In experiments on KBr (Fm-3m), the formation enthalpy is -392.1 kJ/mol, or -2.032 eV/atom (298 K, thermochemical tables). According to BEEF-vdW, NaCl-type KBr has a formation energy of -1.85 eV per atom.
At the r²SCAN level, PtPdIr in C2/m shows a formation energy of 0.07 eV per atom.
According to BLYP, SnIn2Pt4Ca in R-3m (remark: doubtful: it includes the strain energy of another functional's geometry) has a formation energy of -0.43 eV per atom.
According to r²SCAN, MnBiS2Br in C2/m has a formation energy of -0.83 eV per atom.
At the r²SCAN level, HgPt4La in P6_3mc shows a formation energy of -0.74 eV per atom.
Experiment gives ZnBr2 (I41/acd) a formation enthalpy of -328 kJ/mol (298 K). According to rev-vdW-DF2, ZnBr2 in I41/acd has a formation energy of -0.88 eV per atom.
According to r²SCAN+rVV10, Cs3H2Br in P-3m1 has a formation energy of -0.85 eV per atom.
According to GGA-PBEsol, PdY2 in Pnma has a formation energy of -0.62 eV per atom.
According to r²SCAN, NaH5P2O6 in Cc has a formation energy of -1.56 eV per atom.
Experiment gives KCN (Fm-3m) a formation enthalpy of -28.1 kcal/mol, or -0.406 eV/atom (298 K). At the BEEF-vdW, with its ensemble's spread level, KCN in Pmmn shows a formation energy of -0.40 eV per atom.
In experiments on Ag8GeS6 (Pna21), the formation enthalpy is -288 kJ/mol, or -0.199 eV per atom (at 298 K, by electromotive force measurements). At the SCAN level, argyrodite Ag8GeS6 (remark: it relaxed far from the starting structure) shows a formation energy of -0.20 eV per atom.
At the SevenNet-l3i5 (machine-learned potential) level, BaPdBi2O6 in R3 shows a formation energy of -1.24 eV per atom.